Computed values

formula	symmetry	case	functional	remark	result	lab value
HgCdSnSe$_{4}$	#82	-	hybrid DFT (HSE06)	-	calculated least direct gap 1.28 eV; calculated band gap with spin-orbit coupling 1.14 eV; calculated least direct gap with spin-orbit coupling 1.14 eV	-
Y$_{2}$Ge(0001) surface	#189	-	DFT (r2SCAN)	-	adsorption energy of whole N2 in r2SCAN -2.85 eV	-
Zr$_{2}$BiSb	#194	-	r2SCAN+rVV10	-	field gradient Vzz (Zr) -3.00 ×10²¹ V/m²; field gradient's asymmetry (Zr) 0.00; quadrupole coupling size (Zr) 12.8 MHz; highest NQR line (Zr) 3.84 MHz; field gradient Vzz (Bi) -6.70 ×10²¹ V/m²; field gradient's asymmetry (Bi) 0.00	-
Ti$_{7}$Ru$_{6}$Os$_{3}$Sb$_{4}$	#160	-	DFT (r2SCAN)	-	net moment 0.0 μB/atom	-
NaTl4Np3O12	I4/mmm	-	r2SCAN+U	-	volume 16 Å³/atom	-
BP(110) (F$\bar{4}$3m)/BaTiO$_{3}$(010) (Amm2)	-	-	r2SCAN+rVV10	-	work of separation 1.53 J/m²; shortest distance across 1.44 Å; interface dipole 1.98 eV	-
Sr3Ru2Se7	I4/mmm	-	MACE-MPA-0 (machine-learned potential)	doubtful: it relaxed to a cell whose proportions differ from the given one's by over 8%	energy of formation -0.9 eV/atom	-
CaBi$_{4}$O$_{9}$	#13	vacancy on the O sublattice ($\mathrm{V_{O}}$), site 2f at 0.5 0.43 0.25	r2SCAN with HSE06 band edges	further charges may be stable; From another starting structure this defect rearranged the whole cell, so a lower form exists, its energies are upper limits, and its levels may be wrong	transition level above valence band (+2/0) 1.28 eV; transition level below conduction band (+2/0) 0.92 eV; transition level above valence band (0/-1) 1.56 eV; transition level below conduction band (0/-1) 0.64 eV; transition level above valence band (-1/-2) 1.94 eV; transition level below conduction band (-1/-2) 0.26 eV	-
LiSnO(AsO$_{4}$)	#15	-	DFT (r2SCAN)	-	hole mass (at 12° from the normal to the bc plane) 2.4 m_e; hole mass (at 12° from c) 3.7 m_e; hole mass (along b) 26 m_e	-
Sc$_{4}$Au$_{4}$SnGe$_{3}$	#215	-	DFT-PBEsol	-	energy of formation -0.8 eV/atom	-
ordered MoSe$_{1.8}$Te$_{0.2}$	#8	isolated sheet, 1 layer	HSE06+D3(BJ)	-	calculated smallest direct gap 1.927 eV	MoSe1.8Te0.2 (alloy, P63/mmc): optical gap 1.49 eV (1 layer, photoluminescence peak)
Mn$_{3}$PS$_{8}$	#166	-	r2SCAN+rVV10	Some of its fitted couplings may be false, so none of these values can be relied on	Neel temperature 278 K; mean field temperature 465 K; Curie Weiss temperature 442 K; magnon bandwidth 155 meV; fastest magnon speed 6.4 km/s; slowest magnon speed 1.9 km/s	-